DFT results

* orthorhombic As1 Lu1 O4 (Cmcm): PBE volume 14.6 Å3/atom; vs experiment: As1 Lu1 O4 (I41/amd): volume 12.53 Å³/atom (diffraction)
* tetragonal Al1 Cl4 In1 (I4<sub>1</sub>/a), hydrogen in an interstitial position (H<sub>i</sub>): the study of a defect (r²SCAN+rVV10, against HSE06's band edges) formation energy of the defect with the Fermi level at mid-gap, under growth conditions that favour it 1.71 eV
* rhombohedral C2 Cd4 Ti3 (R-3m), spin-unpolarized: r²SCAN crystallographic density D<sub>x</sub> 7.19 g cm⁻³, cohesive energy 4.28 eV per atom, DOS at E<sub>F</sub> 0.28 per eV per atom
* tetragonal Cu1 Hg1 O4 Pb2 (P4/mmm): r²SCAN E<sub>form</sub> -0.82 eV per atom
* B2 NiAl: PBE volume 12.1 Å3/atom; vs experiment: volume 11.96 Å³/atom (diffraction)
* Rb3Ag3P2 (R-3m), temperature: 300: Boltzmann equation in PET-MAD, on a structure that the potential relaxed and DFT didn't relative weight of the Wigner coherence term in κ<sub>lat</sub> at 300 K (BTE with an ML interatomic potential) 19 %, four-phonon scattering fraction for heat-carrying phonons at 300 K (BTE, MLIP) 19 %, Λ<sub>50</sub> at 300 K (phonon BTE, MLIP) 9.3 nm
* TiNbWAl5 (P4/mmm): PBEsol theoretical E<sub>gap</sub> 0.00 eV
* hexagonal C1 Si1 (P-6m2), -1.5% isotropic strain within the (0001) plane: rev-vdW-DF2 bulk elastic modulus 108 GPa; vs experiment: unstrained C1 Si1 (zinc-blende (B3, 3C), F-43m): bulk modulus 221 GPa (powder, 300 K, in situ synchrotron XRD)
* trigonal C2 P1 S2 Ta5 (P3m1): r²SCAN+rVV10 magnetic moment per atom 0.00 μ_B/atom
* monoclinic Br1 N2 Sm1 Th1 (P2/m): r²SCAN (remark: 4f moments left out) magnetic moment per atom 0.00 μ_B/atom
* NaTaCl6 (P-31c): HSE06 theoretical smallest valence-to-conduction band separation at the same k-point 4.01 eV
* LuAgTe2 (P-421m): r²SCAN+rVV10 crystallographic density D<sub>x</sub> 7.96 g cm⁻³, energy relative to the most stable decomposition products 5 meV per atom, cohesive energy 4.19 eV per atom; vs experiment: LuAgTe2 (trigonal, CuScS2 type, P3m1): density 8.06 g/cm³ (X-ray)